Calculated properties

DFT-r2SCAN run on ZrRuIrGa [F-43m] finished: Drude plasma frequency = 0.85 eV, RMS Fermi velocity = 3.55 ×10⁵ m/s, product of electrical resistivity ρ and carrier mean free path λ = 286 ×10⁻¹⁶ Ω m²
r2SCAN+rVV10 run on Tl2SrTiS4 [Pmn21] finished: formation energy from the elements = -1.29 eV/atom
DFT-r2SCAN run on NaTbP2S6 [P-1], at 300 K finished: cutoff frequency for 50% of the phonon heat transport = 33 cm^-1, cutoff frequency for 90% of the phonon heat transport = 129 cm^-1
DFT-r2SCAN run on SrMgPt2Zn [I-4m2] finished: interband imaginary permittivity ε″ at 0.5 eV = 65, interband imaginary permittivity ε″ at 0.75 eV = 34, interband imaginary permittivity ε″ at 1 eV = 23, interband imaginary permittivity ε″ at 1.25 eV = 15, interband imaginary permittivity ε″ at 1.5 eV = 10, interband imaginary permittivity ε″ at 2 eV = 17
DFT-r2SCAN run on NbAu2 [P6/mmm] finished: Fermi-level DOS including spin-orbit effects = 0.26 per eV per atom
r2SCAN with spin–orbit coupling run on HfWCr [Imma] finished: local orbital moment on Cr for spin quantisation along the c axis = -0.045 Bohr magnetons, orbital moment per Cr atom (M ∥ a) = -0.053 Bohr magnetons
r2SCAN+D3(BJ) run on InGaPAs [P3m1] finished: computed E_g (direct) = 0.726 eV
r2SCAN+rVV10 run on Sr2Cu [C2/m] finished: logarithmic volume derivative of the magnetic moment = -0.39, hydrostatic bulk modulus = 15.8 GPa
DFT-r2SCAN run on SrMgIrZn2 [P4/mmm] finished: small-sphere absorption in water over the 400–700 nm range = 16 μm²/μm³, small-sphere absorption in water over the 700–1350 nm range = 17 μm²/μm³
r2SCAN with spin–orbit coupling run on nevskite (BiSe) (remark: The undoped crystal's own electrons and holes change the coefficient by 10 μV/K or more up to 10²⁰ per cm³ at 300 K, up to 10²⁰ at 600 K and up to 10²¹ at 900 K, and the second set's often at heavier doping and lower temperature too. Those values, of which some even have their sign reversed, hang on the overlap, and on giving electrons and holes the same relaxation time. r2SCAN can close a real gap. HSE06 gives these bands no gap) finished: S (undoped, 300 K) = -27 μV/K, S (undoped, 600 K) = -40 μV/K, S (undoped, 900 K) = -54 μV/K
r2SCAN+rVV10 run on BiRhCl6 [C2] finished: formation energy from the elements = -1.04 eV/atom
r2SCAN+rVV10 run on C11H12N6O3 [Cc] finished: number of 2p electrons per carbon atom in filled states = 2.7, barycentre of the filled part of the C 2p band referenced to the valence band edge E_v = -5.09 eV, number of 1s electrons per hydrogen atom in filled states = 0.6, barycentre of the filled part of the H 1s band referenced to the valence band edge E_v = -6.52 eV, number of 2p electrons per oxygen atom in filled states = 4.5, barycentre of the filled part of the O 2p band referenced to the valence band edge E_v = -3.18 eV
PBEsol with spin–orbit coupling run on MgCuSn [F-43m] finished: superconducting critical temperature T_c at μ* = 0.10 = 0.00 K, superconducting critical temperature T_c at μ* = 0.16 = 0.00 K
DFT-r2SCAN run on Y2PSe [R-3m] finished: interband imaginary permittivity ε″ at 3 eV = 5.2, interband imaginary permittivity ε″ at 5 eV = 7.9
DFT-r2SCAN run on Zr5Sn3P [P63/mcm] (remark: metallic, and in good metals electrons carry most of the heat) finished: K/G = 1.54, speed of sound (longitudinal) = 5.46 km s⁻¹, transverse speed of sound = 3.22 km s⁻¹, average acoustic velocity = 3.57 km s⁻¹, T_D = 384 K, minimum lattice thermal conductivity = 0.86 W/mK
r2SCAN+rVV10 run on amorphous Si–B–Al–O (21.4 at.% Si, 7.5 at.% B, 6.8 at.% Al and 64.3 at.% O) (remark: a learned potential made the glass; the cells have voids) finished: c_v (harmonic, 100 K) = 0.273 J/(g K), c_v (harmonic, 150 K) = 0.429 J/(g K), c_v (harmonic, 200 K) = 0.562 J/(g K), c_v (harmonic, 250 K) = 0.674 J/(g K), c_v (harmonic, 300 K) = 0.770 J/(g K), c_v (harmonic, 400 K) = 0.916 J/(g K)
DFT-r2SCAN run on Ca4MgAu [F-43m] finished: second-order elastic constant C11 = 46.0 GPa, second-order elastic constant C12 = 20.9 GPa, second-order elastic constant C44 = 10.3 GPa
HSE06 with spin–orbit coupling run on Ca2MgAl2Si3O12 [P1], electron transport finished: thermoelectric power at 900 K and a carrier density of 1e+18 cm⁻³ = -531 μV/K, thermoelectric power at 900 K and a carrier density of 1e+19 cm⁻³ = -335 μV/K, thermoelectric power at 900 K and a carrier density of 1e+20 cm⁻³ = -153 μV/K
DFT-r2SCAN run on Ag5Zn [R-3c] finished: small-sphere absorption in water over the 400–700 nm range = 26 μm²/μm³, small-sphere absorption in water over the 700–1350 nm range = 1.3 μm²/μm³
DFT-r2SCAN run on AlB2-type ZrB2 finished: volume = 10.3 Å3/atom; vs observed: volume 10.18 Å³/atom (diffraction)
HSE06+D3 run on Hf2ZrS3Se3 [P3m1] finished: lowest zone-centre optic mode frequency (negative when imaginary) = 13.32 cm^-1
SOGGA run on C10H22MnN4O16P4 [P-1], at 7.5 GPa finished: magnetization M = 0.09 μ_B/atom
DFT-r2SCAN run on tetragonal zircon BiVO4 finished: energy separation between the two highest valence bands = 0.69 eV
r2SCAN+rVV10 run on CaIn2SnN4(1 2 0) slab [Pmn21] finished: surface energy = 1.52 J/m^2
SevenNet-0 (machine-learned potential) run on Lu3Cu2AgO6 [C2/m] finished: polycrystalline shear wave velocity = 1.868 km s⁻¹, Θ_D (elastic) = 254.6 K
GW (G0W0 from r2SCAN) run on BaZnAsF [P4/nmm], start: r²SCAN finished: computed band gap E_g = 1.31 eV
DFT-HSE06 run on NbAl3 [Pmm2] finished: computed band gap E_g = 0.00 eV; vs observed: NbAl3 (phase not stated): band gap 0 eV (metallic, no gap)
DFT-r2SCAN run on Au5AlBi [P4/mmm] finished: number of 5d electrons per gold atom in filled states = 9.7, centre of gravity of the occupied Au 5d states with respect to the Fermi energy = -4.84 eV, number of 3p electrons per aluminum atom in filled states = 2.4, centre of gravity of the occupied Al 3p states with respect to the Fermi energy = -4.73 eV, number of 6s electrons per bismuth atom in filled states = 1.9, centre of gravity of the occupied Bi 6s states with respect to the Fermi energy = -11.05 eV
rev-vdW-DF2 run on PdNb2Se6 [C2/m] finished: DOS within ~0.2 eV of E_F = 0.543 states/eV per atom
r2SCAN with HSE06 band edges run on Ba3Ti2O7 [Fmm2], Ti_i (remark: further charges may be stable) finished: no. of unpaired electrons for defect charge +4 = 0.00, no. of unpaired electrons for defect charge +3 = 1
DFT-r2SCAN run on Ir2Cu [P-3m1] finished: formation energy from the elements = 0.06 eV/atom
r2SCAN with spin–orbit coupling run on SrCdGe [Pnma] (remark: The undoped crystal's own electrons and holes change the coefficient by 10 μV/K or more up to 10²⁰ per cm³ at 300 K, up to 10²⁰ at 600 K and up to 10²¹ at 900 K, and the second set's often at heavier doping and lower temperature too. Those values, of which some even have their sign reversed, hang on the overlap, and on giving electrons and holes the same relaxation time. r2SCAN can close a real gap. HSE06 gives these bands no gap) finished: electrical conductivity per relaxation time σ/τ of the undoped material at 300 K = 21 ×10¹⁸ per Ω m s, electrical conductivity per relaxation time σ/τ of the undoped material at 600 K = 26 ×10¹⁸ per Ω m s, electrical conductivity per relaxation time σ/τ of the undoped material at 900 K = 32 ×10¹⁸ per Ω m s